Simulation summary

Compound, Symmetry, Case, Theory, Remark, Result, measured
CrSbS3, P21/m, -, r2SCAN+rVV10 shifted to the HSE06 gap, -, calculated blueshift of the absorption onset from the bandgap 0.26 eV; lowest photon energy with direct absorption coefficient α_dir ≥ 10 μm⁻¹ 1.36 eV; direct absorption coefficient at 589 nm 11 per μm; photovoltaic efficiency limit of a 0.5 μm film from direct optical transitions 23.4 %, -
Hf4NiAuP2, Pm, -, r2SCAN, -, imaginary part of the interband dielectric function at 3 eV 14; imaginary part of the interband dielectric function at 5 eV 11, -
O3-LiCoO2, -, -, PBE+U, -, bulk elastic modulus 147 GPa, "bulk modulus = 141 GPa (layered rhombohedral (O3), powder, 300 K, high-pressure synchrotron XRD)"
Sc3Si5, #43, -, r2SCAN, -, real part of the dielectric constant at a wavelength of 633 nm 3.6; imaginary permittivity ε″ at 633 nm 23, -
GdSn2TaV8O28, #4, -, r2SCAN, -, D_calc 3.48 g/cc; signed distance to the hull of all other phases (positive above) 12 meV per atom; cohesive energy Ec 5.94 eV atom⁻¹, -
TaSi2, Cmcm, on the lattice of HfSi2, PET-OMAD-S (machine-learned potential), -, minimum optical phonon frequency ω_min at the Γ point (imaginary modes negative) 43.62 1/cm, -
Ag2HfF6, #189, Nb dopant on a Hf site (Nb_Hf), r2SCAN with HSE06 band edges, further charges may be stable, PL band width W(300 K) for hole capture by the 0 state 0.76 eV, -
TiPt2Cu, #59, -, r2SCAN, -, L* (CIELAB colour) 81; CIELAB a* -3; b* 4; CIELAB chroma C* 5, -
InBO2, #76, -, r2SCAN shifted to the HSE06 gap, -, calculated blueshift of the absorption onset from the bandgap 0.12 eV; lowest photon energy with direct absorption coefficient α_dir ≥ 10 μm⁻¹ 2.76 eV; direct absorption coefficient at 589 nm 0.00 per μm; photovoltaic efficiency limit of a 0.5 μm film from direct optical transitions 17.2 %, -
ScRu6Ge6, P6/mmm, -, r2SCAN, -, ΔEf -0.24 eV atom⁻¹, -
Cs2AsOF5, I4mm, -, r2SCAN, -, pressure derivative of the band gap 2.3 meV/GPa; calculated band-gap deformation potential dE_g/d ln V -0.04 eV; calculated hydrostatic deformation potential of the lowest direct gap (dE/d ln V) -0.26 eV; inverse volume compressibility 18.3 GPa, -
SrVTeO6, #149, -, r2SCAN, -, absolute value of eQV_zz/h at the vanadium nucleus 12.4 MHz; frequency of the uppermost V NQR line 2.65 MHz; EFG Vzz (Te) 2.09 ×10²¹ V/m²; Te quadrupolar asymmetry parameter ηQ 0.54; EFG Vzz (O) 8.61 ×10²¹ V/m²; O quadrupolar asymmetry parameter ηQ 0.40, -
BaSrAuGeSi2, #69, -, r2SCAN, -, volume-normalised absorption cross-section of a small spherical particle in water over 400–700 nm 12 μm²/μm³; volume-normalised absorption cross-section of a small spherical particle in water over 700–1350 nm 5.7 μm²/μm³, -
rock-salt CdTe, Fm-3m, -, HSE06, -, calculated energy gap 0.00 eV, "CdTe (zinc blende, F-43m): band gap = 1.5 eV"
Na8I3Br4, C2/m, -, r2SCAN+rVV10, -, D(EF) 0.070 per eV per atom, -
CdP2, #98, holes in the valence band, HSE06 + SOC, -, maximum power factor per unit relaxation time (PF/τ) at room temperature 7.6 ×10¹⁰ W/(m K² s); maximum power factor per unit relaxation time (PF/τ) at 600 K 22 ×10¹⁰ W/(m K² s); maximum power factor per unit relaxation time (PF/τ) at 900 K 38 ×10¹⁰ W/(m K² s), -
Ta2Nb2C3, R-3m, 2 + 2 superlattice, PBEsol, -, atomic volume 12.2 Å³/atom, -
ZnAl2, #164, -, "r2SCAN, intrinsic part, bands filled at 300 K", -, r2SCAN SHC -76 ħ/e S/cm, -
Ta5FeRu4, #123, -, r2SCAN, -, volume-normalised absorption cross-section of a small spherical particle in water over 400–700 nm 8.9 μm²/μm³; volume-normalised absorption cross-section of a small spherical particle in water over 700–1350 nm 4.7 μm²/μm³, -
Sr2AgZn5, Cmcm, -, r2SCAN, -, bare intraband plasma frequency ħω_p 3.76 eV; lowest principal unscreened plasma frequency 3.09 eV; lowest plasmon frequency 10.46 eV; localized surface plasmon resonance quality factor −ε1/ε2 at 633 nm 0.92; solar absorptance of an opaque sample 28 %; fraction of daylight transmitted by a 10-nm-thick film 30 %, -
LuCd3, #63, -, r2SCAN, -, L* (CIELAB colour) 81; CIELAB a* 1; b* 1; CIELAB chroma C* 1, -
GdV2O4, #5, -, r2SCAN+U, -, K/μ 2.43; speed of sound (longitudinal) 6.35 km/s; transverse elastic wave velocity vt 3.27 km/s; average speed of sound 3.66 km/s; Debye temperature 483 K; minimum lattice thermal conductivity κ_min 1.4 W/m·K, -
CsRbIn2Br8, I-4, -, HSE06, -, "calculated smallest direct band-gap energy Eg,dir 4.11 eV; calculated E_gap with SO coupling 4.02 eV", -
Ta2Fe4InGa, #123, -, r2SCAN, -, max. atomic moment 2.21 μB; μ0M 0.00 T; magnitude of the spin polarisation of the Fermi-level density of states 0.00 %; energy of the lowest non-ferromagnetic order relative to the ferromagnetic state -165 meV per magnetic atom, -